compound & space group & case & theory & remark & result & expt. \\
\hline
ZnTaO3F & P-1, No. 2 & O(F) defect, in the growth regime where the defect forms most readily & r²SCAN with HSE06 band edges & further charges may be stable & formation energy with Fermi level at valence band top (charge 0) 1.81 eV; formation energy with Fermi level at valence band top (charge -1) 3.44 eV & - \\
Sc3Au2Al3Zn & Cm, No. 8 & - & HISS+SOC & doubtful: it includes the strain energy of another functional's geometry & energy of mixing from Sc3Au2Zn4 and Sc3Au2Al4 in the C2/m structure -16.30 meV/atom & - \\
GaMoSbO6 & P42nm & - & r2SCAN & - & hole mass (in the ab plane) 5.5 m_e; hole mass (along c) 14 m_e & - \\
Ti2AgAl3 & Cmmm, No. 65 & +0.75% isotropic strain within the (010) plane & HSE06 & - & density of states within about 0.2 eV of the Fermi level 0.285 states/eV per atom; energy relative to the unstrained cell 1.159 meV/atom; mean in-plane stress, positive in tension 1.530 GPa & - \\
Ca3TeO6 & R-3 & at 300 K & r2SCAN & - & lattice thermal conductivity within one 100 nm grain (a) 5.3 W/(m K); lattice thermal conductivity within one 100 nm grain (b) 5.3 W/(m K); lattice thermal conductivity within one 100 nm grain (c) 4.8 W/(m K) & - \\
MgHgSn2As4 & I-4, No. 82 & electron carriers & r²SCAN + SOC & The undoped crystal's own electrons and holes change the coefficient by 10 μV/K or more up to 10¹⁸ per cm³ at 600 K and up to 10¹⁸ at 900 K, and the second set's often at heavier doping and lower temperature too. Those values hang on the gap, and on giving electrons and holes the same relaxation time. r2SCAN usually makes a gap too narrow. HSE06 gives these bands a gap of 0.41 eV & highest power factor over relaxation time (with a coefficient of at least 100 microvolt per K, 300 K) 0.44 ×10¹⁰ W/(m K² s); highest power factor over relaxation time (with a coefficient of at least 100 microvolt per K, 600 K) 1.5 ×10¹⁰ W/(m K² s); highest power factor over relaxation time (with a coefficient of at least 100 microvolt per K, 900 K) 3.1 ×10¹⁰ W/(m K² s) & - \\
Pt/Cd2SeTe (110) stack & - & - & r²SCAN with HSE06 band edges & this method failed a lab check: a barrier's change between two contacts on one III–V crystal; this method failed a lab check: a barrier's change between two nitrides or other such compounds on Si or Ge & electron barrier -0.120 eV; hole barrier 1.22 eV & - \\
SrGeO3 & R-3, No. 148 & - & HSE06 & - & calculated band gap 5.29 eV & SrGeO3 (cubic perovskite, Pm-3m): band gap = 2.7 eV \\
BaV2As2O11 & R-3m, No. 166 & - & PBEsol & - & lowest optical phonon at the zone centre (negative if imaginary) -498.4 cm⁻¹ & - \\
Bi5PS6 & C2/m & - & r2SCAN & - & volume 25.7 Å³/atom & - \\
Sr2Al7Ge & P4mm & - & r2SCAN & - & shear modulus 30 GPa; Young's modulus 77 GPa & - \\
ZrIrBi & F-43m, No. 216 & - & r2SCAN & - & shear modulus 62.9 GPa; Young's modulus 165 GPa; Poisson ratio 0.31; density 12.2 g/cm³; hydrostatic bulk modulus 146 GPa; universal anisotropy index 0.01 & - \\
InAl5N4As2 & R3, No. 146 & Zn(Al) defect (site 2 of 3), on 1 of 10 sublattice sites & PBEsol & - & substitution energy 2.22 eV & - \\
davemaoite (CaSiO3) & Pm-3m, No. 221 & Ba(Ca) defect, on 1 of 8 sublattice sites & HSE06 & doubtful: it includes the strain energy of another functional's geometry & substitution energy 2.14 eV & - \\
VPdCuP2 & P21/m, No. 11 & - & r²SCAN+rVV10 & - & volume 13.6 Å³/atom & - \\
C14 HfAl2 & P63/mmc & holes & r²SCAN + SOC & The undoped crystal's own electrons and holes change the coefficient by 10 μV/K or more up to 10²¹ per cm³ at 300 K, up to 10²¹ at 600 K and up to 10²¹ at 900 K, and the second set's often at heavier doping and lower temperature too. Those values, of which some even have their sign reversed, hang on the overlap, and on giving electrons and holes the same relaxation time. HSE06 gives these bands no gap & Seebeck coefficient at 900 K (doping 1e+18 per cm³) -8 μV/K; Seebeck coefficient at 900 K (doping 1e+20 per cm³) -5 μV/K; Seebeck coefficient at 900 K (doping 1e+21 per cm³) 20 μV/K & - \\
Zr6ON2 & P-31m & (10-11) surface & r2SCAN & - & work function 2.95 eV & - \\
BSF & P21/m, No. 11 & - & r²SCAN+rVV10 & - & shear modulus 12.1 GPa; Young's modulus 30.7 GPa; Poisson ratio 0.27; density 2.30 g/cm³; hydrostatic bulk modulus 14.6 GPa; universal anisotropy index 14 & - \\
Mg2Mn3O8 & C2/m, No. 12 & - & HSE06 & - & calculated least direct gap 3.85 eV & - \\
BiNbO4 & C2/c, No. 15 & - & r2SCAN & - & calculated least direct gap slope with log volume -2.91 eV; hydrostatic bulk modulus 108 GPa & - \\
SrCaMn2Bi2H2 & Pmma & - & HSE06 & - & volume 22.1 Å³/atom & - \\
NaAgCd2In2S6 & Pm, No. 6 & periodic 1/1 multilayer & TPSSh & - & calculated band gap 1.26 eV & - \\
Na2MgSn2S6 & C2/m & - & r2SCAN & - & electron density of states mass 1.5 m_e; effective density of conduction states at 300 K 4.7e+19 per cm³; distance to the next conduction band 0.57 eV; hole mass 0.79 m_e; hole density of states mass 5.2 m_e; effective density of valence states at 300 K 3e+20 per cm³ & - \\
Ba3NpZr2O9 & P-3m1, No. 164 & - & r2SCAN & - & mean electron effective mass 40.00 m_e & - \\
SrCaRh2N2 & P-4m2, No. 115 & - & r2SCAN & - & resistivity times mean free path along worst axis 56.0 ×10⁻¹⁶ Ω m² & - \\
CsInO2 & Pna21 & - & r²SCAN + SOC & - & valence spin splitting 7 meV; conduction spin splitting 0.00 meV & - \\
IrPd2Zn5 & I4/mmm, No. 139 & - & r2SCAN & - & states at Fermi level with spin-orbit coupling 0.25 per eV per atom & - \\
Rb2MoBr5Cl & Fmm2 & - & r²SCAN+U+rVV10 & - & hole mass (along b) 1.4 m_e; hole mass (along a) 1.8 m_e; hole mass (along c) 5.7 m_e & - \\
chalcopyrite AgGaSe2 & I-42d & +2.25% shear strain between [001] and [110] & vdW-DF3-opt1 & - & calculated band gap 0.15 eV & unstrained AgGaSe2 (I-42d): band gap = 1.7 eV (optical absorption edge) \\
Sr3AgSbO6 & R-3c, No. 167 & T = 300 K & r2SCAN & - & frequency below which heat is carried in 100 nm grains (50%) 77 cm-1; frequency below which heat is carried in 100 nm grains (90%) 225 cm-1 & - \\
CuC2N3 & Cmcm & - & r²SCAN+rVV10 and r²SCAN & - & electron Frohlich coupling 0.965; electron polaron binding 29 meV; electron polaron mass 0.44 m_e & - \\
KTlPbS2 & C2/m & - & r²SCAN+rVV10 & - & mean electron effective mass 2.20 m_e & - \\